Simulation summary

Formula  Space group  Method  Result  experiment
LaY5Al6  #71  r²SCAN  real part of the dielectric function at 633 nm -3.1; imaginary part of the dielectric function at 633 nm 32  -
SnSi2  #44  r²SCAN  lowest zone-center optical phonon frequency (negative if imaginary) 75.09 cm^-1; isotropic average of the lattice thermal conductivity tensor at 300 K 50.29 W m⁻¹ K⁻¹; mean phonon thermal conductivity κph at 300 K, excluding phonon-isotope scattering 58.81 W m⁻¹ K⁻¹  -
Ag2HgO2  P43212  r²SCAN  volume per atom 16.2 Å³ per atom  volume 16.05 Å³/atom (diffraction)
AgReO2F4  #113  r²SCAN+rVV10 shifted to the HSE06 gap  ordinary refractive index at 589 nm 1.86; index of refraction for c-polarized light (589 nm) 1.84  -